r²SCAN run on CaMgO2 [Pnma, no. 62] finished: formation enthalpy = -2.99 eV per atom
r2SCAN+U run on Ni3(PO4)2 [R-3m, no. 166] finished: formation enthalpy = -1.94 eV per atom
r²SCAN run on Y0.25Gd0.75NbO4 [C2/c, no. 15], substitutionally disordered alloy finished: formation enthalpy = -3.42 eV per atom
r²SCAN run on Heusler Pd2MnGe [Fm-3m] finished: formation enthalpy = -0.42 eV per atom
r2SCAN+rVV10+SOC run on HfTaSe2Te2 [P2/m, no. 10], two-dimensional (2D) nanosheet, layer count 1 (remark: doubtful: it includes the strain energy of another functional's geometry) finished: formation enthalpy = -0.84 eV per atom
GGA-PBEsol run on Ta3VCr8 [P-4m2] finished: formation enthalpy = -0.07 eV per atom
GAM run on Ga2S3 [I41md] (remark: doubtful: it includes the strain energy of another functional's geometry) finished: formation enthalpy = -0.61 eV per atom [expt.: Ga2S3 (Cc): formation enthalpy = -516 kJ/mol (298 K, thermochemical tables)]
r2SCAN+D3(BJ)-ATM run on SrNb2O6 [C2/m, no. 12] finished: formation enthalpy = -3.12 eV per atom
r²SCAN run on Cd2HgSTe2 [P3m1, no. 156] finished: formation enthalpy = -0.48 eV per atom
r²SCAN run on Y2Ni2Zn15 [R-3m, no. 166] finished: formation enthalpy = -0.27 eV per atom
r²SCAN run on CaS3O10 [P21/c, no. 14] finished: formation enthalpy = -1.71 eV per atom
AM05 run on La3Si2 [P4/mbm, no. 127] finished: formation enthalpy = -0.66 eV per atom
r²SCAN run on ZrAl2 [P6/mmm, no. 191] finished: formation enthalpy = -0.49 eV per atom [expt.: ZrAl2 (P63/mmc): formation enthalpy = -147 kJ/mol (at 298 K, from a review of thermodynamic studies)]
SevenNet-l3i5 (machine-learned potential) run on CaAgSb [Pnma, no. 62] finished: formation enthalpy = -0.70 eV per atom
HSE run on BaSrS2O6 [R-3, no. 148] finished: formation enthalpy = -2.17 eV per atom
r²SCAN run on Sb2O5 [C2/c] finished: formation enthalpy = -1.40 eV per atom [expt.: formation enthalpy = -232 kcal/mol, or -1.44 eV/atom (298 K)]
r2SCAN+U run on NiFe2O4 [Pmma] finished: formation enthalpy = -1.57 eV per atom [expt.: NiFe2O4 (Fd-3m): formation enthalpy = -1084 kJ/mol (298 K)]
r²SCAN run on LiScSeS [R3m] finished: formation enthalpy = -1.92 eV per atom
r²SCAN run on Ba2CuAu6Si [R-3m, no. 166] finished: formation enthalpy = -0.53 eV per atom
GGA-PBEsol run on Li2Se2AsPS2 [Pm, no. 6], (2,2) superlattice finished: formation enthalpy = -0.62 eV per atom
r2SCAN+rVV10 run on LaRu0.25Co0.75Si [P4/nmm, no. 129], substitutionally disordered alloy finished: formation enthalpy = -0.69 eV per atom
r²SCAN run on YNi2Al2 [I4/mmm, no. 139] finished: formation enthalpy = -0.59 eV per atom
r²SCAN run on CrMnFeGa [I-4m2] finished: formation enthalpy = -0.05 eV per atom
r²SCAN run on Co2Ga3 [P-3m1, no. 164] finished: formation enthalpy = -0.16 eV per atom
r²SCAN run on Sc2Fe3Si [Amm2] finished: formation enthalpy = -0.35 eV per atom
r2SCAN+D3(BJ) run on LaAlF6 [Fm-3m] finished: formation enthalpy = -4.10 eV per atom
r2SCAN+rVV10 run on NiAs-type BeTe finished: formation enthalpy = 0.08 eV per atom
r2SCAN+U run on MgMnO2 [R-3m, no. 166] finished: formation enthalpy = -2.49 eV per atom
PBEsol+D3(BJ) run on In2Al4P5Bi [P3m1, no. 156] (remark: doubtful: it includes the strain energy of another functional's geometry) finished: formation enthalpy = -0.23 eV per atom
r2SCAN+U run on CeAc3O6 [R-3] finished: formation enthalpy = -3.70 eV per atom
MS0 run on Ta2MnFeIr2Al2 [P-4m2, no. 115] finished: formation enthalpy = -0.71 eV per atom
r²SCAN run on La2Ni3In5 [Cmc21, no. 36] finished: formation enthalpy = -0.44 eV per atom